First-principles data

* WRe3C2 [P-6m2]: r2SCAN meta-GGA bulk modulus B 409 GPa
* InPS3Se [P1, triclinic]: DFT (PBEsol) bulk modulus B 21 GPa
* CuInNiSn2 [P3m1, trigonal]: MACE-MPA-0 (machine-learned potential) bulk modulus B 68 GPa
* Sc6O5 [C2/m, monoclinic]: r2SCAN meta-GGA bulk modulus B 166 GPa
* ZrTi2Pd4As4 [Pm]: r2SCAN meta-GGA bulk modulus B 136 GPa
* Y2Co5As2 [P4/mmm, tetragonal]: DFT-LDA bulk modulus B 150 GPa
* wolframite-type ScTaO4: r2SCAN meta-GGA bulk modulus B 190 GPa
* Li2HfWO6 [Pc, monoclinic]: r2SCAN meta-GGA bulk modulus B 97 GPa
* Pd5SnTe2 [I4/mmm]: r2SCAN+rVV10 bulk modulus B 54 GPa
* LaMg2Ga [Cmcm, orthorhombic]: r2SCAN meta-GGA bulk modulus B 48 GPa
* La2Au7Al3 [P2/m, monoclinic]: r2SCAN meta-GGA bulk modulus B 113 GPa
* C18H33N3O5 [P1, triclinic]: r2SCAN+rVV10 bulk modulus B 11 GPa
* Fe4Ge3O12 [P1, triclinic]: r2SCAN+U bulk modulus B 152 GPa
* EuCa3Zn2 [P4mm, tetragonal]: DFT (PBEsol) bulk modulus B 27 GPa
* rock-salt LaS: vdW-DF-cx bulk modulus B 89 GPa [experiment: bulk modulus = 89 GPa (powder, synchrotron X-ray diffraction in a diamond anvil cell)]
* C6H9BrN2O6P2 [P-1]: r2SCAN+rVV10 bulk modulus B 20 GPa
* La2Cu4GaAl [P-3m1]: r2SCAN meta-GGA bulk modulus B 79 GPa
* VMo2C2 [R-3m]: PET-OMat-S (machine-learned potential) bulk modulus B 262 GPa
* RbAgHfF6 [P312, trigonal]: HSE06 hybrid DFT bulk modulus B 19 GPa
* Cs3AuI2 [I4/mmm]: DFT (PBEsol) bulk modulus B 10 GPa
* wolframite-type GaTaO4 [P2/c]: r2SCAN meta-GGA bulk modulus B 224 GPa
* Sc4ZnGaAl2 [R-3m, rhombohedral]: r2SCAN meta-GGA bulk modulus B 82 GPa
* Ba4Bi2N [I4/mmm, tetragonal]: r2SCAN+rVV10 bulk modulus B 35 GPa
* NiGeO3 [R-3]: r2SCAN+U bulk modulus B 216 GPa